When the V_Ag (q = 0) defect in Ag2GeTeS2 in Imm2 is calculated with r2SCAN+rVV10, the net moment change per monovacancy (ΔM_vac) is 0.00 μB.
When C8H12O2 in P21 is calculated with r2SCAN+rVV10 shifted to the HSE06 gap, the optical absorption edge at 1 μm⁻¹ (direct transitions only) is 4.71 eV, the calculated excess of the optical onset over the energy gap is 0.04 eV, the optical absorption edge at 10 μm⁻¹ (direct transitions only) is 5.10 eV, the direct contribution to the absorption coefficient at 589 nm is 0.00 per μm and the ideal solar cell efficiency η (thickness L = 0.5 μm, direct absorption) is 0.0 %.
We ran r2SCAN+rVV10 on the (1 1 0) surface of SrPbS2 in P4/mmm and found that its surface IP is 4.22 eV.
We ran r2SCAN+rVV10 on Ni2CrTe3 in P21/m and found that its Ni 3d electron count per atom (filled states) is 8.9, its nickel 3d band centre (filled states only, Fermi level at zero) is -2.14 eV, its Cr 3d electron count per atom (filled states) is 5.0, its chromium 3d band centre (filled states only, Fermi level at zero) is -2.14 eV, its Te 5s electron count per atom (filled states) is 1.8 and its tellurium 5s band centre (filled states only, Fermi level at zero) is -11.67 eV.
When kieserite-type NiSeO4·H2O is calculated with r2SCAN+U, the elastic constant C44 is 30.7 GPa, the elastic constant C55 is 41.1 GPa, the elastic constant C66 is 20.2 GPa, the elastic constant C15 is 24.9 GPa, the elastic constant C25 is 9.7 GPa and the elastic constant C35 is 11.4 GPa.
We ran r2SCAN+rVV10 on GeB2O5 in P1 and found that its elastic constant C45 is 4.1 GPa, its elastic constant C46 is 7.9 GPa and its elastic constant C56 is -0.5 GPa.
We ran DFT-r2SCAN on W2CoPt in I4/mmm and found that its quadrupole asymmetry parameter for tungsten is 0.00.
We ran DFT-PBEsol on hcp Ru in P63/mmc and found that its electronic DOS in a window of about ±0.2 eV centered on the Fermi energy is 0.767 states/eV per atom and its average Fermi velocity is 7.054 10⁵ m/s.
Experimentally, CeAsO4 (gasparite, monazite type, P21/c) has a refractive index of 1.81 (at 589 nm, least principal value, natural mineral). When CeAsO4 in I41/amd is calculated with r2SCAN+U shifted to the HSE06 gap, the refractive index extrapolated to infinite wavelength is 1.78, the ion-clamped dielectric constant is 3.18, the index of refraction n for 589 nm light is 1.80, the long-wavelength Δn is 0.072, the birefringence value (Δn) at λ = 589 nm is 0.075 and the reciprocal dispersive power is 55.
We ran DFT-r2SCAN on ZrPdGa5 in P4/mmm and found that its average Zr Bader charge is 1.35 e, its average Pd Bader charge is -0.91 e and its average Ga Bader charge is -0.09 e.
We ran r2SCAN + spin-orbit coupling on CuC10N4H4S4Cl2 in P-1 and found that its mL(Cu) with the spin axis along [0.34 1 0.84] is 0.021 μB and its mL(Cu) with the spin axis along [1 0.47 −0.25] is 0.024 μB.
As measured, unstrained C14H10N4O4 (P-1) has a volume of 10.53 Å³/atom (298 K, diffraction). When C14H10N4O4 in P-1 (under uniaxial strain of -1.6% in the [100] direction) is calculated with r2SCAN+D3(BJ), the average volume per atom is 10.0 Å³ per atom.
When MgIrCl6 in C2 is calculated with r2SCAN+rVV10, the net spin moment is 0.12 μ_B/atom.
We ran DFT-HSE06 on Sr3Zn2In2Ge4 in P-3m1 and found that its calculated band gap with SOC is 0.00 eV.
We ran r2SCAN+rVV10 on CsK2LiCl4 in Cmcm and found that its average Bader volume of Cs is 39.6 Å^3, its average Bader volume of K is 20.8 Å^3, its average Bader volume of Li is 3.7 Å^3 and its average Bader volume of Cl is 38.6 Å^3.
When Ni2HfSb in P63/mmc is calculated with DFT-r2SCAN, the Ni 3d electron count per atom (filled states) is 8.9, the nickel 3d band centre (filled states only, Fermi level at zero) is -2.17 eV, the Hf 5d electron count per atom (filled states) is 3.2, the hafnium 5d band centre (filled states only, Fermi level at zero) is -2.82 eV, the Sb 5s electron count per atom (filled states) is 1.5 and the antimony 5s band centre (filled states only, Fermi level at zero) is -10.93 eV.
We ran DFT-r2SCAN on K3TcO5 in P3121 and found that its EFG tensor eigenvalue Vzz for Tc is -18.7 ×10²¹ V/m², its quadrupole asymmetry parameter for technetium is 0.01, its unsigned quadrupole coupling constant (QCC) of Tc is 58.2 MHz and its highest nuclear quadrupole resonance frequency of technetium is 9.71 MHz.
We ran r2SCAN+rVV10 on Cs3AgPo in P63/m and found that its ε′(633 nm) is 4.3 and its absorptive part ε2 of the complex permittivity for 633 nm light is 1.3.
When Rb2GaAlS4 in Fddd is calculated with r2SCAN+rVV10, the me* along a is 0.36 m_e, the electron m* (∥ b) is 0.47 m_e and the me*[001] is 0.58 m_e.
We ran DFT-PBEsol on TiPtSi in F-43m and found that its average volume per atom is 16.6 Å³ per atom.
When Ba2CaUO6 in P21/c (evaluated at temperature T = 300 K) is calculated with DFT-r2SCAN, the phonon frequency at 50% of cumulative κ_lat (grain size 100 nm) is 55 cm^-1 and the phonon frequency at 90% of cumulative κ_lat (grain size 100 nm) is 445 cm^-1.
When ZnMnAl4Se8 in P-4 is calculated with r2SCAN+rVV10 and HSE06, the strongest infrared line wavenumber is 370 cm^-1, the intensity of the strongest infrared line is 1121 km/mol, the total integrated IR intensity is 4148 km/mol and the largest ωLO among the polar modes is 402 cm^-1.
We ran DFT-r2SCAN on NbFeB4 in Pbam and found that its product of resistivity and electron mean free path along the least favourable axis is 23.3 ×10⁻¹⁶ Ω m².
When Hf2V2CN3 in P4/mmm is calculated with DFT-HSE06 (remark: doubtful), the net spin moment is 0.45 μ_B/atom.
When TeSe2O6 in R3 is calculated with r2SCAN+rVV10, the effective hole mass parallel to the ab plane is 0.44 m_e and the hole eff. mass (c direction) is 1.6 m_e.
When SrWN3 in C2/m (evaluated at temperature T = 600 K) is calculated with DFT-r2SCAN, the frequency below which phonons contribute 50% of κL is 62 cm^-1 and the frequency below which phonons contribute 90% of κL is 182 cm^-1.
We ran DFT-r2SCAN on ScPaTi2O8 in I-4 and found that its average volume per atom is 11.3 Å³ per atom.
When Cu4Se3 in Fd-3m is calculated with DFT-r2SCAN, the DOS at EF is 0.21 per eV per atom.
When Y6C2O in C2/m is calculated with r2SCAN+rVV10, the average interband contribution to Im(ε) in the 800–2500 nm range is 17.
We ran DFT-r2SCAN on CaNi4Cu8 in I4/mmm and found that its EFG tensor eigenvalue Vzz for Ca is 0.83 ×10²¹ V/m², its quadrupole asymmetry parameter for calcium is 0.00, its unsigned quadrupole coupling constant (QCC) of Ca is 0.816 MHz, its highest nuclear quadrupole resonance frequency of calcium is 0.175 MHz, its EFG tensor eigenvalue Vzz for Ni is 1.54 ×10²¹ V/m² and its quadrupole asymmetry parameter for nickel is 0.57.
When Sc4Pd2Pt in R-3m is calculated with DFT-r2SCAN, the DOS at EF is 0.61 per eV per atom.
When Y2Sc2Si2C in I4/mmm is calculated with DFT-r2SCAN, the CIE L* is 75, the a* is -1, the CIELAB b* is 6 and the metric chroma C*ab is 6.